compound & space group & system & method & remark & result & observed \\
\hline
film of CaMg$_2$Sb$_2$(10$\bar{1}$1) on Ta$_2$O$_5$(100) & - & - & r2SCAN+rVV10 & - & work of separation W$_{sep}$ 0.919 J/m²; minimum interfacial distance 2.06 angstrom; interfacial dipole -0.688 eV & - \\
MgZnS2 & Pna21 & - & DFT (PBEsol) & - & lowest optical-branch frequency at the BZ center (negative for an imaginary mode) 70.70 cm⁻¹; average electronic part of the relative permittivity 4.984; isotropically averaged refractive index n(λ → ∞) 2.232 & - \\
tetragonal MgNi$_4$Al$_8$ & No. 139 & (310) surface plane, spin-paired calculation & DFT (r2SCAN) & - & surface energy per unit area 1.66 J/m² & - \\
rhombohedral Cu$_4$InP$_{10}$ & No. 160 & - & DFT (r2SCAN) & - & elastic modulus c$_{11}$ 122 GPa; elastic modulus c$_{12}$ 34.7 GPa; elastic modulus c$_{13}$ 31.9 GPa; elastic modulus c$_{33}$ 177 GPa; elastic modulus c$_{44}$ 36.1 GPa; elastic modulus c$_{14}$ 13.1 GPa & - \\
monoclinic Ca$_2$LaSbO$_6$ & No. 14 & mobile holes (h⁺) & HSE06+SOC & - & thermoelectric power (TEP) at 600 K with doping of 1e+18 per cubic centimetre 757 uV/K; thermoelectric power (TEP) at 600 K with doping of 1e+19 per cubic centimetre 559 uV/K; thermoelectric power (TEP) at 600 K with doping of 1e+20 per cubic centimetre 363 uV/K; thermoelectric power (TEP) at 600 K with doping of 1e+21 per cubic centimetre 181 uV/K & - \\
Hf7ZrO16 & P1 & N on O's site, site 1a at 0.68 0.43 0.3 & r2SCAN with HSE06 band edges & further charges may be stable & full width at half maximum of the emission band at room temperature for electron capture at charge 0 0.69 eV & - \\
triclinic ordered W$_{0.75}$Mo$_{0.25}$Se$_{1.25}$Te$_{0.75}$ & No. 1 & neutral W vacancy defect ($\mathrm{Vac_{W}}$) (next to 3 Se and 3 Te), 24-atom host supercell & optB88-vdW & - & calculated energy gap between occupied and unoccupied states 0.133 eV & - \\
monolayer InSe stacked on monolayer PbBi$_2$Te$_4$ & - & - & r2SCAN+rVV10 with HSE06 band edges & this method failed a lab check: barrier for holes & band offset VBM(bottom layer) − VBM(top layer) 0.840 eV & - \\
tetragonal LaIrGeP & No. 129 & - & DFT (r2SCAN) & - & unscreened Drude plasma energy 3.04 eV; minimum unscreened plasma energy over polarizations 2.92 eV; energy of the lowest plasmon mode 0.70 eV; width of the transparent region above the plasmon frequency 0.00 eV; α$_s$ (opaque sample) 60 %; visible light transmittance of a 10 nm film 29 % & - \\
triclinic C$_{10}$H$_8$F$_2$O$_2$ & No. 2 & - & r2SCAN+rVV10 & - & C–H nearest-neighbor distance 1.08 angstrom; C–O nearest-neighbor distance 1.22 angstrom; C–F nearest-neighbor distance 1.36 angstrom; smallest carbon–carbon separation d$_{min}$ 1.47 angstrom & - \\
monoclinic Y$_2$MnCoGe$_2$C & No. 8 & - & hybrid DFT (HSE06) & - & calculated E$_g$ 0.00 eV & - \\
rhombohedral ordered ZnSe$_{0.6}$Te$_{0.4}$ & No. 160 & (11$\bar{2}$0) surface plane, 8.2 Å slab & SCAN+rVV10 & - & calculated E$_g$ 2.06 eV & - \\
monoclinic LiVTe$_2$ & No. 12 & (11$\bar{2}$) surface plane & DFT (r2SCAN) & - & electron work function 4.84 eV & - \\
monoclinic La$_5$Ni$_2$Cu$_5$ & No. 12 & - & DFT (r2SCAN) & - & density of states at the Fermi level 0.76 per eV per atom & - \\
orthorhombic Ba$_2$ReO$_3$N & No. 71 & - & DFT (r2SCAN) & - & density 8.10 g/cm^3; energy above the convex hull of competing phases 66 meV per atom; cohesive energy (E$_{coh}$) 5.66 eV atom⁻¹; total density of states (TDOS) at E$_F$ 0.14 per eV per atom & - \\
AuK$_{4}$RbP$_{2}$ & R$\bar{3}$m & - & MS2 & doubtful: it includes the strain energy of another functional's geometry & heat of formation -0.37 eV atom⁻¹ & - \\
rhombohedral Ag$_3$TiF$_7$ & No. 160 & mobile electrons & r2SCAN+SOC & - & (PF/τ)_max (300 K) 3.4 ×10¹⁰ W/(m K² s); (PF/τ)_max (600 K) 9.0 ×10¹⁰ W/(m K² s); (PF/τ)_max (900 K) 15 ×10¹⁰ W/(m K² s) & - \\
tetragonal Fe$_4$CoAl & No. 123 & - & PBEsol+DMFT at 600 K with a fixed double counting, paramagnetic & - & DMFT-calculated electronic gap of the paramagnet 0.0 eV; max. local √⟨m_z²⟩ (DMFT) 2.62 μ_B; largest long-lived local moment along one axis in paramagnetic DMFT 2.30 μ_B & - \\
Np2Tc3Si4 & P21/c & - & DFT (r2SCAN) & - & elastic modulus c$_{44}$ 84.9 GPa; elastic modulus c$_{55}$ 101 GPa; elastic modulus c$_{66}$ 74.5 GPa; elastic modulus c$_{15}$ -9.6 GPa; elastic modulus c$_{25}$ 7.0 GPa; elastic modulus c$_{35}$ -1.9 GPa & - \\
monoclinic Li$_4$Ca$_2$MgSi$_2$N$_6$ & No. 12 & - & DFT (r2SCAN) & - & static ε$_r$ 17.8 & - \\
hexagonal Sr$_5$O(PO$_4$)$_3$ & No. 176 & - & DFT (r2SCAN) & - & P-site V$_{zz}$ 0.34 ×10²¹ V/m²; EFG asymmetry (P) 0.55 & - \\
film of AlF$_3$(10$\bar{1}$4) on Sc$_2$O$_3$(110) & - & - & r2SCAN+rVV10 & - & work of separation W$_{sep}$ 1.83 J/m²; minimum interfacial distance 1.80 angstrom; interfacial dipole 4.89 eV & - \\
CuSiO$_3$·H$_2$O dioptase & - & - & r2SCAN0 & - & calculated E$_g$ 5.44 eV & band gap = 3.8 eV (rhombohedral dioptase, hexahydrate, powder, 300 K, UV-VIS reflectance) \\
hexagonal Cr$_4$MoN$_3$ & No. 194 & - & MS1 & not the ground state; doubtful: it includes the strain energy of another functional's geometry & heat of formation -0.27 eV atom⁻¹ & - \\